First-principles data

Q: What does LDA give for Ti2VC3 (space group No. 139)?
A: The lowest optical phonon at the zone centre (negative if imaginary) is 264.9 cm⁻¹.

Q: What does GGA-PBE give for LiF (space group No. 225) (ε = +1.5% along [001], all other strain components zero)?
A: The mean electron effective mass is 0.80 electron masses.

Q: What does GGA-PBE give for Hf2Zr3MoN6 (space group Cm) (-1.5% biaxial strain in the (100) plane)?
A: The theoretical band gap is 0.00 eV.

Task: estimate the r²SCAN+rVV10 result for PbBr2 (space group No. 58).
Answer: net magnetic moment 0.00 μB per atom

Task: estimate the GGA-PBEsol result for SnPbSi4Ge6 (space group No. 8).
Answer: density 5.098 g/cm³, mean distance to the nearest neighbour 2.436 Å, lattice constant a 7.053 Å, lattice constant b 12.17 Å, lattice constant c 7.052 Å and β of the conventional cell 109.9 °

Q: What does r²SCAN with independent particles and G0W0's gap, at long wavelengths give for InTiO3 (space group P-31m)?
A: The long-wave birefringence by independent particles is 0.027 and the long-wave refractive index by independent particles is 2.05.

Q: What does a learned potential, which relaxed it where DFT didn't give for Os3Al2B2 (space group Cmmm)?
A: The volume, as a learned potential alone relaxes it is 11.27 Å³ per atom, the formation energy, as a learned potential alone relaxes it is -0.166 eV per atom and the energy above rivals, as a learned potential alone relaxes it is 199 meV per atom.

Task: estimate the GGA-PBEsol result for TiVC2 (space group No. 123).
Answer: volume 9.3 Å³ per atom

Task: estimate the LDA result for CaMg2Sb2 (space group P-3m1).
Answer: theoretical band gap 0.77 eV

Q: What does r²SCAN+rVV10 give for AgAuI2 (space group No. 12)?
A: The density is 7.10 g/cm³ and the cohesive energy is 2.60 eV/atom.

Q: What does PET-OMat-S+D3(BJ) (machine-learned potential) give for a sheet of BiAsSe2Te (parallel bilayer, Te-on-Se stacking)?
A: The binding energy of the two layers is 0.216 J/m².

Q: What does r²SCAN+U give for Sr2FeAlO5 (space group No. 46)?
A: The density is 4.76 g/cm³ and the energy above competing phases is 3 meV/atom.

Q: What does GGA-PBEsol give for auricupride (AuCu3) (under 8 GPa)?
A: The volume is 12.3 Å³ per atom.
Experimentally, AuCu3 (Pm-3m) at ambient pressure has a volume of 13.08 Å³/atom (diffraction).

Q: What does HSE06 give for BaCuCl (space group P4/nmm)?
A: The theoretical least direct gap is 1.85 eV.

Q: What does a Pourbaix diagram (r²SCAN+U, with tabulated energies of ions and oxides) give for NaVW2O8 (space group No. 3) (pH: 7)?
A: The driving force to decompose in water at pH 7 and 1.23 V is 0.22 eV per atom, the share of its atoms other than O and H that dissolve or leave as gas at pH 7 and 1.23 V is 100 % and the volume of the solids with oxygen that it turns into at pH 7 and 1.23 V, over its own is 0.0.

Task: estimate the r²SCAN result for AlBO3 (space group No. 198).
Answer: density 3.48 g/cm³, energy above competing phases 168 meV/atom and cohesive energy 6.45 eV/atom